Calculated properties

We ran DFT (r2SCAN) on CaCo$_2$H$_6$ in Pmma, No. 51 and found that its largest atomic moment is 1.36 μB, its magnetisation is 0.00 T, its size of the spin polarisation at Fermi level is 0.00 % and its lead of parallel spins over the best other order is -10 meV per magnetic atom.
We ran r²SCAN+U on Al$_2$RuVO$_6$ in R32, No. 155 and found that its largest atomic moment is 1.50 μB, its magnetisation is 0.00 T and its lead of parallel spins over the best other order is -2 meV per magnetic atom.
When Li$_2$V(PO$_4$)F$_2$ in Pnma, No. 62 is calculated with hybrid DFT (HSE06) (remark: the magnetic order is undecided), the largest atomic moment is 1.53 μB, the magnetisation is 0.22 T and the lead of parallel spins over the best other order is 0.0 meV per magnetic atom.
When MnNiSi2 in P21 is calculated with DFT (r2SCAN), the largest atomic moment is 1.69 μB, the magnetisation is 0.00 T, the size of the spin polarisation at Fermi level is 0.00 % and the lead of parallel spins over the best other order is -29 meV per magnetic atom.
When SrTi2H6 in R-3m is calculated with r²SCAN+rVV10, the largest atomic moment is 0.74 μB, the magnetisation is 0.02 T and the size of the spin polarisation at Fermi level is 27 %.
When Ta$_2$Se$_5$ in R$\bar{3}$m, No. 166 is calculated with r²SCAN+rVV10 (remark: the magnetic order is undecided), the largest atomic moment is 0.32 μB, the size of the spin polarisation at Fermi level is 0.00 % and the lead of parallel spins over the best other order is -2 meV per magnetic atom.
When FeMoO3 in C2/m is calculated with hybrid DFT (HSE06), the largest atomic moment is 3.37 μB, the magnetisation is 0.40 T and the lead of parallel spins over the best other order is -110 meV per magnetic atom.
We ran DFT (r2SCAN) on ReGa$_2$ in Fddd, No. 70 and found that its largest atomic moment is 0.40 μB, its magnetisation is 0.13 T, its size of the spin polarisation at Fermi level is 32 % and its lead of parallel spins over the best other order is 7 meV per magnetic atom.
When Cu$_2$HgSiO$_4$ in I$\bar{4}$2m, No. 121 is calculated with r²SCAN+rVV10, the largest atomic moment is 0.17 μB, the magnetisation is 0.05 T, the size of the spin polarisation at Fermi level is 87 % and the lead of parallel spins over the best other order is 4 meV per magnetic atom.
When Fe$_3$Cu$_2$Au$_3$ in P4/mmm, No. 123 is calculated with DFT (r2SCAN) (remark: the magnetic order is undecided), the largest atomic moment is 3.11 μB, the magnetisation is 0.00 T, the size of the spin polarisation at Fermi level is 0.00 % and the lead of parallel spins over the best other order is -3 meV per magnetic atom.
We ran DFT (r2SCAN) on iron distannide in P6$_2$22, No. 180 and found that its largest atomic moment is 2.65 μB, its magnetisation is 0.44 T, its size of the spin polarisation at Fermi level is 6 % and its lead of parallel spins over the best other order is 11 meV per magnetic atom. In experiments on FeSn2 (I4/mcm), the ordered moment is 1.7 μB (for Fe, 5 K, magnetic structure in MAGNDATA).
When Ti2MoSi in Ama2 is calculated with DFT (r2SCAN) (remark: the magnetic order is undecided), the largest atomic moment is 0.17 μB, the magnetisation is 0.00 T, the size of the spin polarisation at Fermi level is 0.00 % and the lead of parallel spins over the best other order is -1 meV per magnetic atom.
When ReMnGe2 in P21 is calculated with DFT (r2SCAN), the largest atomic moment is 3.16 μB, the magnetisation is 0.00 T, the size of the spin polarisation at Fermi level is 0.00 % and the lead of parallel spins over the best other order is -21 meV per magnetic atom.
When CoRh in P6$_3$/mmc, No. 194 is calculated with DFT (r2SCAN), the largest atomic moment is 2.20 μB, the magnetisation is 1.28 T, the size of the spin polarisation at Fermi level is 50 % and the lead of parallel spins over the best other order is 36.4 meV per magnetic atom.
We ran r²SCAN+U on Ca$_2$Co$_{11}$O$_{22}$ in P$\bar{1}$, No. 2 and found that its largest atomic moment is 1.02 μB, its magnetisation is 0.00 T and its lead of parallel spins over the best other order is -20 meV per magnetic atom.
We ran r²SCAN+rVV10 on cubic Heusler Ni$_2$MnGa and found that its largest atomic moment is 3.63 μB, its magnetisation is 1.16 T, its size of the spin polarisation at Fermi level is 56 % and its lead of parallel spins over the best other order is 40 meV per magnetic atom. In experiments on Ni2MnGa (Fm-3m), the ordered moment is 3.84 μB (L2_1 austenite, for Mn, neutron diffraction) and the saturation magnetisation is 0.603 T (Heusler, 290 K).
We ran DFT (PBEsol) on Ir$_2$MoGa in I4/mmm, No. 139 (remark: the magnetic order is undecided) and found that its largest atomic moment is 0.42 μB, its magnetisation is 0.13 T, its size of the spin polarisation at Fermi level is 15 % and its lead of parallel spins over the best other order is 1 meV per magnetic atom.
When Rh$_2$WO$_7$ in P2$_1$/c, No. 14 is calculated with r²SCAN+rVV10 (remark: the magnetic order is undecided), the largest atomic moment is 0.38 μB, the magnetisation is 0.17 T, the size of the spin polarisation at Fermi level is 11 % and the lead of parallel spins over the best other order is 0.0 meV per magnetic atom.
When MgNiP2O7 in P21 is calculated with r²SCAN+U (remark: the magnetic order is undecided), the largest atomic moment is 1.69 μB, the magnetisation is 0.00 T and the lead of parallel spins over the best other order is 0.0 meV per magnetic atom.
We ran DFT (r2SCAN) on TiRe$_2$FeAl$_2$ in C2/m, No. 12 and found that its largest atomic moment is 2.58 μB, its magnetisation is 0.00 T, its size of the spin polarisation at Fermi level is 0.00 % and its lead of parallel spins over the best other order is -20 meV per magnetic atom.
We ran r²SCAN+rVV10 on Ba$_2$Mn$_2$Zn$_2$As$_2$Te$_3$ in I$\bar{4}$m2, No. 119 and found that its largest atomic moment is 3.96 μB, its magnetisation is 0.00 T and its lead of parallel spins over the best other order is -432 meV per magnetic atom.
When NiAl31Bi16Sb16 in C2 is calculated with r²SCAN+rVV10, the largest atomic moment is 1.09 μB, the magnetisation is 0.00 T and the lead of parallel spins over the best other order is -39 meV per magnetic atom.
We ran r²SCAN+U on YTiO$_3$ in P2$_1$, No. 4 and found that its largest atomic moment is 0.50 μB and its magnetisation is 0.00 T. Measurements on YTiO3 (Pnma) find an ordered moment of 0.77 μB (powder, for Ti, low temperature, neutron diffraction). Measurements on YTiO3 (phase not stated) find a saturation moment per atom of 0.168 μB (4.2 K, b and c are easy axes, magnetization).
When Ag$_2$Mg$_2$Fe(PO$_4$)$_3$ in C2/c, No. 15 is calculated with r²SCAN+U, the largest atomic moment is 4.06 μB, the magnetisation is 0.00 T and the lead of parallel spins over the best other order is -9 meV per magnetic atom.